Simulation summary

| Compound | Symmetry | Case | Method | Volume [Å³ per atom] | experiment |
|---|---|---|---|---|---|
| Rb3KSeTe | R3m | - | mBEEF | 47.0 | - |
| Au2CaRbAs2 | P6_3/mmc | - | r2SCAN | 26.2 | - |
| Al18Zn2Hf3Mg | Pmm2 | - | r2SCAN | 16.5 | - |
| Ti3C2N | P-3m1 | - | HSE06 | 9.7 | - |
| tetragonal InTe | I4/mcm | -0.8% biaxial strain in the (100) plane | PET-OMat-S (machine-learned potential) | 33.5 | unstrained InTe (Fm-3m): volume 29.22 Å³/atom (diffraction) |
| Sr2YO3F | P4/nmm | - | SevenNet-0+D3(BJ) (machine-learned potential) | 17.3 | - |
| Ga4Ir3La | P4/mmm | - | r2SCAN | 18.3 | - |
| Ga4Se4TeS | Imm2 | 1 + 1 superlattice | SevenNet-0 (machine-learned potential) | 29.6 | - |
| Ga2Mg2SrN4 | P4/m | - | r2SCAN | 12.8 | - |
| alpha-praseodymium metaborate | - | - | r2SCAN | 10.3 | volume 10.23 Å³/atom (diffraction) |
| DyAgCsCl5 | C2/c | - | r²SCAN+rVV10 | 31.1 | - |
| eta carbide (Fe2C) | - | - | r2SCAN | 9.5 | - |
| CaAgO2 | P4/mmm | - | HSE06 | 13.5 | - |
| Ca3Zn2P4 | C2/m | - | PBEsol | 19.6 | - |
| scandium(III) telluride | R-3c | - | AM05 | 29.7 | Sc2Te3 (Fddd): volume 29.41 Å³/atom (298 K, diffraction) |
| RuPt9Mg2 | P4/mmm | - | r2SCAN | 15.1 | - |
| Sc2Ga3 | Immm | +1% biaxial strain in the (100) plane | r2SCAN | 19.0 | - |
| Cr6YSi6 | Amm2 | - | r2SCAN | 14.1 | - |
| Ge2STe | P2_1/m | - | PET-OMAD-S (machine-learned potential) | 22.8 | - |
| CdI2-type GeI2 | P-3m1 | - | PBE+D3 | 35.1 | GeI2 (P-6m2): volume 32.94 Å³/atom (diffraction) |
| ZnAgCuMg3Y3 | P-6 | - | r2SCAN | 22.5 | - |
| PdAgNaCl6 | P4_2nm | - | r2SCAN | 23.8 | - |
| MoNbSr2O6 | P4/mbm | - | r2SCAN | 12.9 | - |
| MoInO3 | R-3 | - | r²SCAN+U | 12.5 | - |
| A15 AlMo3 | - | -2% uniaxial strain along [111] | PBEsol | 14.8 | - |
| NiScSi2 | Cmcm | - | r2SCAN | 14.7 | - |
| AlRuSc4 | C2/c | - | r2SCAN | 21.8 | - |
| Pt3Co2Cr | Cmmm | - | r2SCAN | 13.8 | - |
| SnGa4Pd3La2 | P-4m2 | - | r2SCAN | 20.4 | - |
| TiTaSi4 | P2/c | 2 + 2 superlattice | PBEsol | 14.0 | - |
| Sc6YBiO12 | R-3 | - | HSEsol | 12.6 | - |
| NiZrGe2 | P4/nmm | - | r2SCAN | 16.2 | - |